formula	space group	theory	volume by a learned potential, on a structure that it relaxed and DFT didn't [Å³ per atom]	formation energy by a learned potential, on a structure that it relaxed and DFT didn't [eV per atom]	energy above rivals by a learned potential, on a structure that it relaxed and DFT didn't [meV per atom]	expt.
Sr2CuS3O12	P21/c	a learned potential, on a structure that the potential relaxed and DFT didn't	12.85	-2.107	44	-
aluminum orthoarsenate (AlAsO4)	I41md	a learned potential, on a structure that the potential relaxed and DFT didn't	8.78	-2.321	18	AlAsO4 (P3121): volume = 13.63 Å³/atom (293 K, diffraction), formation enthalpy = -1431.1 kJ/mol (298.15 K)